Compound  Symmetry  Case  Functional  Remark  Result  experiment
TiAgAl2  #99  -  DFT (r2SCAN)  -  softest optical mode frequency at q = 0 (negative if unstable) 113.4 cm-1  -
C15H9BF2O3  #2  -  r2SCAN+rVV10  -  E_hull 206 meV atom⁻¹; atomisation energy per atom 5.57 eV atom⁻¹; mass per unit volume 1.63 g/cm³  -
Mg6IrPt5  #65  -  DFT (r2SCAN)  -  abs. cross section per particle volume (small sphere in water, 400–700 nm) 19 μm²/μm³; abs. cross section per particle volume (small sphere in water, 700–1350 nm) 4.4 μm²/μm³  -
LiPbP  #166  -  r2SCAN+rVV10  -  average volume per atom 22.7 Å³/atom  -
wolframite-type MgMoO4  P2/c  temperature: 300, grain: 20  DFT (PBEsol)  -  maximum directional κ_lat at T = 300 K from the phonon BTE with PBEsol force constants 8.70 W/(m·K); κl,avg (300 K, isotopically pure, BTE, PBEsol) 6.21 W/(m·K); relative contribution of four-phonon processes to the scattering of heat-carrying modes at 300 K, from the Boltzmann transport equation with the PBEsol functional 6.0 %; Λ50 (PBEsol phonon BTE, 300 K) 15.7 nm; lattice thermal conductivity along the a axis at 300 K from the Boltzmann transport equation with the PBEsol functional 5.70 W/(m·K); lattice thermal conductivity along the b axis at 300 K from the Boltzmann transport equation with PBEsol 3.99 W/(m·K)  -
defect stannite HgIn2Te4  -  -  LAK  -  average volume per atom 38.5 Å³/atom  HgIn2Te4 (I-4): volume 33.81 Å³/atom (diffraction)
MoHgInF6  P312  -  evGW0@r2SCAN  doubtful  calculated energy band gap 3.65 eV  -
Cs9Os4O21  #1  -  DFT (r2SCAN)  -  formation energy per atom -1.44 eV atom⁻¹  -
film of ZrO2(001) (P4_2/nmc) on BaSe(100) (Fm-3m)  -  -  r2SCAN+rVV10  -  ideal work of separation 0.634 J/m2; shortest interatomic distance across the interface 2.49 Å; interface dipole potential step ΔV 0.523 eV  -
amorphous Hf–Si–Zr–O (15.3 at.% Hf, 12 at.% Si, 6 at.% Zr and 66.7 at.% O)  -  -  r2SCAN+rVV10  a learned potential made the glass; this method failed its lab check; its conductivities tend to be low  thermal conductivity (Allen-Feldman, 300 K) 0.684 W/(m·K); heat diffusivity at 300 K 0.304 mm²/s  -
Al23VTe12S24  #1  -  DFT (r2SCAN)  -  calculated energy band gap 1.11 eV  -
Y2AuPt3  P4mm  -  hybrid DFT (HSE06)  -  formation energy per atom -1.02 eV atom⁻¹  -
film of LaOBr(001) (P4/nmm) on IrO2(110) (P4_2/mnm)  -  -  r2SCAN+rVV10  an idealized interface; this method failed its lab check  relaxed-ion inverse interface capacitance 1.4 m²/F; extra SiO₂-equivalent thickness with electronic and lattice screening 0.5 Å  -
MnP2S8  #2  -  r2SCAN+rVV10 shifted to the HSE06 gap  -  calculated excess of the optical onset over the energy gap 0.06 eV; direct absorption onset at α = 10 μm⁻¹ 1.67 eV; direct absorption coefficient at 589 nm 19 per μm; ideal PCE at 0.5 μm absorber thickness (direct transitions only) 29.2 %  -
In4NAs2Sb  #160  -  DFT (r2SCAN)  -  calculated energy band gap 0.00 eV  -
Sc3InSe6  #156  -  r2SCAN+rVV10  -  average volume per atom 25.6 Å³/atom  -
Mo in place of Ti at the interface of TiSi(010) on Si(110)  -  1.59×10¹⁴ per cm²  hybrid DFT (HSE06)  an idealized interface; the same calculation in r2SCAN failed its lab check  Schottky barrier height for electrons, φBn 0.41 eV; p-type SBH 0.74 eV  -
Al3B2P5  #160  -  DFT (r2SCAN)  -  electron effective mass 0.36 m_0  -
Sc4IrAl3  Pmmm  -  DFT (r2SCAN)  -  abs. cross section per particle volume (small sphere in water, 400–700 nm) 14 μm²/μm³; abs. cross section per particle volume (small sphere in water, 700–1350 nm) 3.7 μm²/μm³  -
YBCO-124 (Ba2YCu4O8)  -  -  r2SCAN+DMFT at 600 K with a fixed double counting, paramagnetic  -  paramagnetic DMFT band gap 0.0 eV; instantaneous local moment (DFT+DMFT) 0.838 μB  -
TiTaMn  #74  -  DFT (r2SCAN)  -  electric field gradient Vzz at Ti 2.61 ×10²¹ V/m²; (Vxx − Vyy)/Vzz at the Ti site 0.03; unsigned quadrupole coupling constant (QCC) of Ti 15.6 MHz; highest Ti NQR frequency 3.34 MHz; electric field gradient Vzz at Ta 5.08 ×10²¹ V/m²; (Vxx − Vyy)/Vzz at the Ta site 0.98  -
Ba2Zr7O16  #148  point defect H_i, in the growth regime where the defect forms most readily  r2SCAN with HSE06 band edges  -  charge-state +1 formation energy (EF at the VB maximum) -2.07 eV; charge-state -1 formation energy (EF at the VB maximum) 5.72 eV  -
Rb3LiMn2Br9  #164  -  r2SCAN+U+rVV10  -  magnetic moment on the manganese atom 4.30 μB  -
Ca2MgAl  #123  -  DFT (r2SCAN)  -  optical reflectivity R at 450 nm 58 %; optical reflectivity R at 550 nm 60 %; optical reflectivity R at 633 nm 62 %; optical reflectivity R at 650 nm 62 %  -